Ga2Ni9V (space group P4/mmm) by r2SCAN -> modulus of rigidity 99.5 GPa, elastic modulus 259 GPa, Poisson coefficient 0.30, D_calc 9.07 g cm⁻³, K 216 GPa, elastic anisotropy (universal index) 0.83
ordered FrKBr1.5Cl0.5 (space group Pm) by r2SCAN -> static dielectric constant κ 5
fcc Ga by r2SCAN+rVV10 -> magnetic moment 0.0 μB per atom
TiAgP2S6 (space group C2) by r2SCAN+rVV10 -> sliding energy barrier 1.79 meV/Å^2, interlayer sliding barrier (at the harder gap if there are two) 1.79 meV/Å^2
LaYV2O8 (space group I-4m2), at 300 K by r2SCAN -> lattice thermal conductivity (k_L) 5.5 W m-1 K-1, k_L (no isotope scattering) 5.5 W m-1 K-1, lattice thermal conductivity at a grain size of 100 nm 4.1 W m-1 K-1, thermal diffusivity of the lattice 2.5 mm²/s, isochoric heat capacity per unit volume 2.18 MJ/(m³ K), heat-capacity-weighted phonon–phonon linewidth in per cent of frequency 2.8
a-Te-Ge (15 at.% Ge, balance Te) by r2SCAN+rVV10 (remark: a learned potential made the glass; its conductivities tend to be high) -> 300 K min. thermal conductivity (Cahill-Pohl) 0.23 W m-1 K-1, Cahill-Pohl lower limit to the thermal conductivity at high T 0.23 W m-1 K-1, speed of sound (longitudinal) 2.14 km s⁻¹, transverse sound speed c_T 1.16 km s⁻¹
Heusler AlZrPd2 (space group Fm-3m) by vdW-DF3-opt2 -> ΔH_f -0.8 eV per atom
CuAuTi4 (space group P4/mmm) by PBEsol -> elastic stiffness coefficient c33 177.6 GPa, elastic stiffness coefficient c44 90.14 GPa, Drude plasma energy ħω_p averaged over directions 3.216 eV, unscreened plasma energy in the basal plane 3.325 eV, bare c-axis plasma frequency ω_p,c 2.987 eV, orientation-averaged ρλ product 16.93 10⁻¹⁶ Ω m²
ZnPbSSe (space group R3m), under 0.5 GPa by HSE06 -> computed band gap E_g 0.9 eV
ordered Hg0.2Cd0.8S0.2Se0.8 (space group R3m) by HSE06 -> D_calc 5.837 g cm⁻³, nearest-neighbor distance averaged over all atoms 2.628 Å, length of lattice vector a 4.314 Å, cell parameter along the c axis 52.87 Å, average distance from the Cd site to its 4 nearest neighbors 2.638 Å
Mn3Ni2O8 (space group Pmn2_1) by r2SCAN+U -> hole effective mass along b 7.2 m_e, hole eff. mass (c direction) 10 m_e, hole effective mass along a 10 m_e
Pd5RhSc2 (space group Pbam) by r2SCAN -> average interband dielectric loss factor ε″ over the 800–2500 nm band 24
Y2Mg17 (space group R-3m) by r2SCAN -> average volume of yttrium atoms by Bader partitioning 24.0 Å³, average volume of magnesium atoms by Bader partitioning 15.9 Å³
Fe2CaSi2 (001) (space group I4/mmm), terminated by a half layer of Ca, with Si beneath by r2SCAN -> scalar surface stress ½ Tr f (positive if tensile) 0.8 N/m
ordered TiSn0.5Si1.5 (space group C222_1) by time-dependent r2SCAN -> main peak position of the TDDFT energy-loss function 18.1 eV
Na2CN2 (space group C2/m), evaluated at temperature T = 300 K by r2SCAN -> frequency at which the normalised accumulated lattice thermal conductivity for 100 nm crystallites reaches 50% 130 1/cm, frequency at which the normalised accumulated lattice thermal conductivity for 100 nm crystallites reaches 90% 212 1/cm
ordered Ga0.2Al0.8P (space group Imm2), Al interstitial (Al_{i}) by HSE06 (remark: further charges may be stable) -> ε(+1/0) − E_v 2.23 eV, E_c − ε(+1/0) 0.05 eV
SnRhNb half-Heusler by SCAN -> V/N 19 Å³ per atom; vs measured: volume 19.21 Å³/atom (diffraction)
Si18BC16N (001) (space group Pm) by r2SCAN -> specific surface energy 2.7 J/m2
CsInAs4 (space group C2) by r2SCAN+rVV10 -> ΔH_f -0.4 eV per atom
TbAs(100)/HgCdTe2(001) [zincblende (100)] junction by r2SCAN+rVV10 (remark: this method failed a lab check: work of separation) -> W_sep 0.49 J/m2
Cu2ScGe2 (space group I4/mmm) by r2SCAN -> number of 3d electrons per scandium atom in filled states 1.9, barycentre of the filled part of the Sc 3d band referenced to the Fermi energy -2.23 eV, number of 3d electrons per copper atom in filled states 9.7, barycentre of the filled part of the Cu 3d band referenced to the Fermi energy -3.81 eV, number of 4s electrons per germanium atom in filled states 1.4, barycentre of the filled part of the Ge 4s band referenced to the Fermi energy -9.70 eV
ReAl12 (space group Im-3) by r2SCAN -> D_calc 4.04 g cm⁻³, signed distance to the hull of all other phases (positive above) -23 meV atom⁻¹, energy of cohesion 4.03 eV per atom, density of states at the Fermi level 0.19 per eV per atom; vs measured: density 3.97 g/cm³ (X-ray)
CdZn5S4Se2 (space group P3m1) by DD-RSH-CAM -> computed minimum vertical band gap 3.105 eV
M-Ta3LiO8, evaluated at temperature T = 300 K by r2SCAN -> median free path of the heat carriers 22 nm, median phonon group velocity (heat-carrying modes) 2.4 km s⁻¹, median phonon scattering time for heat-carrying modes 8.3 ps
BiFeO4 (space group I4_1/a) by MACE-MPA-0 (machine-learned potential) (remark: doubtful: this method may have relaxed the cell to another structure than the given one) -> lowest optical phonon frequency at Γ (imaginary shown as negative) 44.46 1/cm
ZrPdZn (space group Immm) by r2SCAN -> interband imaginary permittivity ε″ at 3 eV 14, interband imaginary permittivity ε″ at 5 eV 8.6
Sc4AsS3 (001) (space group I4/mmm), Sc2AsS-terminated, with Sc2S2 beneath by r2SCAN -> work function φ 3.4 eV
Ti4CeSr3O12 (space group Pm) by r2SCAN+U -> unscreened plasma frequency 2.14 eV, RMS Fermi velocity 3.77 ×10⁵ m/s, bulk resistivity × electron mean free path 40.9 ×10⁻¹⁶ Ω m², lowest free-carrier plasma energy 2.04 eV, largest principal plasma frequency 2.29 eV, ρλ product along the best axis 37.5 ×10⁻¹⁶ Ω m²
Fm-3m Cu(111) on P-3c1 Mg4Ta2O9(0001) by r2SCAN+rVV10 (remark: this method failed a lab check: work of separation) -> W_sep 0.776 J/m2
mooihoekite Fe9Cu9S16 by r2SCAN -> bulk modulus 79 GPa
CrB-type GaLu by r2SCAN -> N_5d(E_F) of Lu in states/(eV·Lu atom) 0.77, N_4f(E_F) of Lu in states/(eV·Lu atom) 0.002, N_4s(E_F) of Ga in states/(eV·Ga atom) 0.011, N_4p(E_F) of Ga in states/(eV·Ga atom) 0.26